Computed values

Formula  Theory  Volume at 300 K [Å³/atom]  Density at 300 K [g/cm³]  Static bulk modulus [GPa]  Bulk modulus at 0 K [GPa]  Bulk modulus at 300 K [GPa]  Heat capacity at constant pressure at 300 K [J/(mol K)]  lab value
α-Ga₄GeO₈  r²SCAN  10.95  5.60  167  164  163  237  volume 10.84 Å³/atom (diffraction)